Computed values

Q: What does DFT (r2SCAN) give for Fe4Rh3 [I4/mmm]?
A: The distance between nearest iron atoms is 2.53 angstrom and the nearest-neighbour bond length d(Fe–Rh) is 2.53 angstrom.

Task: estimate the r²SCAN + SOC result for free holes in TaP [I4_1md] (remark: The undoped crystal's own electrons and holes change the coefficient by 10 μV/K or more up to 10²⁰ per cm³ at 300 K, up to 10²⁰ at 600 K and up to 10²¹ at 900 K, and the second set's often at heavier doping and lower temperature too. Those values, of which some even have their sign reversed, hang on the overlap, and on giving electrons and holes the same relaxation time. r2SCAN can close a real gap. HSE06 gives these bands no gap).
Answer: S at carrier concentration 1e+18 cm⁻³ and T = 300 K -11 μV/K, S at carrier concentration 1e+19 cm⁻³ and T = 300 K -3 μV/K, S at carrier concentration 1e+20 cm⁻³ and T = 300 K 52 μV/K and S at carrier concentration 1e+21 cm⁻³ and T = 300 K 30 μV/K

Task: estimate the r²SCAN+rVV10 result for AgZnInSe3 [I-42d] (temperature: 300).
Answer: κL along the highest-κ direction at room temperature (r2SCAN, BTE) 1.07 W/mK, direction-averaged phonon thermal conductivity of the isotopically pure crystal at room temperature from the Boltzmann transport equation with r2SCAN 1.03 W/mK, four-phonon contribution to the total scattering rate of heat-carrying phonons at room temperature (BTE, r2SCAN) 33.4 %, phonon mean free path at 50% cumulative lattice thermal conductivity at room temperature (BTE, r2SCAN) 12.0 nm, lattice thermal conductivity κa at room temperature from r2SCAN BTE calculations 1.07 W/mK and lattice thermal conductivity along the b axis at room temperature (BTE, r2SCAN) 1.07 W/mK

Task: estimate the PET-OMAD-S (machine-learned potential) result for LuTi2Al2Ga2 [Imm2].
Answer: average volume per atom 17.1 Å³ per atom

Q: What does hybrid DFT (HSE06) give for the (001) Hg2SnS2Br2 surface [P2_1/c] (terminated by S over Hg, Hg (out of HgBr2) and S, from the bulk band edges)?
A: The E_vac − E_CBM is 3.63 eV.

Q: What does r²SCAN+rVV10 give for BaTl2Sb [P4mm]?
A: The visible light transmittance of a 10 nm film is 23 %, the spectral width of the hyperbolic regime is 0.34 eV and the mean ε2 over 800–2500 nm (interband only, no Drude term) is 7.3.

Q: What does DFT (r2SCAN) give for SrPdAsO6 [P312]?
A: The F_vib including zero-point energy at 50 K is 69 meV/atom, the F_vib including zero-point energy at 100 K is 67 meV/atom, the F_vib including zero-point energy at 200 K is 58 meV/atom, the F_vib including zero-point energy at 298 K is 42 meV/atom, the F_vib including zero-point energy at 600 K is -43 meV/atom and the F_vib including zero-point energy at 1000 K is -211 meV/atom.

Q: What does BEEF-vdW give for hcp Al?
A: The average volume per atom is 16.4 Å³ per atom.
When Al (Fm-3m) is measured, the volume is 16.60 Å³/atom (diffraction).

Q: What does r²SCAN and r²SCAN+rVV10 give for RhPS4 [P-1]?
A: The static dielectric constant κ is 8.5.

Q: What does DFT (r2SCAN) give for Au4InAl [C2/m]?
A: The spectral reflectance R(λ) at 450 nm is 62 %, the spectral reflectance R(λ) at 550 nm is 65 %, the spectral reflectance R(λ) at 633 nm is 72 % and the spectral reflectance R(λ) at 650 nm is 74 %.

Q: What does r²SCAN+U+rVV10 give for Bi3CuO6 [P2/m]?
A: The average volume per atom is 14.3 Å³ per atom.

Task: estimate the DFT (r2SCAN) result for wurtzite BP.
Answer: E above hull 14 meV/atom, atomization energy per atom 5.26 eV per atom and volumetric mass density 2.97 g/cm3
As measured, BP (F-43m) has a cohesive energy of 5.04 eV per atom (heats of formation) and a density of 2.9 g/cm³.

Task: estimate the r²SCAN with HSE06 band edges result for substitutional terbium on the copper site in Cu3NbSe2S2 [Cmm2, No. 35] (4c site at fractional coordinates (0.25, 0.25, 0.48), growth optimized for forming this defect) (remark: further charges may be stable).
Answer: midgap formation energy 3.29 eV

Q: What does hybrid DFT (HSE06) give for C2H5CdN3O5S [P-1]?
A: The computed min. direct gap is 6.44 eV and the computed band gap with SOC is 6.40 eV.

Task: estimate the r²SCAN+U result for Cr(OH)F [P2_12_12_1].
Answer: n-type DOS effective mass 10 mₑ, effective density of states at the conduction band edge at room temperature 8.2e+20 cm⁻³, splitting between the lowest CB and the next like-spin CB 0.27 eV, valence-band hole effective mass 11 mₑ, valence band DOS mass 13 mₑ and effective density of states in the valence band at room temperature 1.2e+21 cm⁻³

Q: What does r²SCAN+U give for K2FeP2O7 [P-42_1m]?
A: The electron effective mass in the ab plane is 44 mₑ.

Q: What does r²SCAN+U give for Li3PuCl7 [Cm]?
A: The saturation magnetisation μ_0M_s is 0.16 T.

Q: What does r²SCAN with HSE06's shift give for amorphous Ge61Pb39 oxide (remark: a learned potential made the glass)?
A: The computed Tauc gap energy ET is 3.901 eV and the n at 633 nm is 1.936.

Q: What does DFT (r2SCAN) give for ScW6Mo5 [Immm]?
A: The mean Bader charge on scandium atoms is 1.34 e, the mean Bader charge on tungsten atoms is -0.23 e and the mean Bader charge on molybdenum atoms is 0.01 e.

Task: estimate the r²SCAN+rVV10 with HSE06 band edges result for the Mg2V2O7(001) (P-1)/CdSe(110) (F-43m) heterojunction.
Answer: valence band offset (Mg2V2O7 relative to CdSe) -2.63 eV and conduction band offset (Mg2V2O7 relative to CdSe) 0.202 eV

Task: estimate the DFT (r2SCAN) result for SrMgAu2Si2 [P-3m1].
Answer: formation energy per atom -0.52 eV per atom

Task: estimate the DFT (r2SCAN) result for PdCrTeO6 [P4_2nm].
Answer: saturation magnetisation μ_0M_s 0.090 T and electron spin polarisation at εF 30 %

Task: estimate the DFT-PBEsol result for Ba2NiCuAs2 [P-6m2].
Answer: lowest optical-branch frequency at the BZ center (negative for an imaginary mode) 67.74 cm^-1

Task: estimate the DFT (r2SCAN) result for antiperovskite Cr3AsN.
Answer: C11 331 GPa, C12 78.7 GPa, C13 61.6 GPa, C33 315 GPa, C44 75.1 GPa and C66 91.0 GPa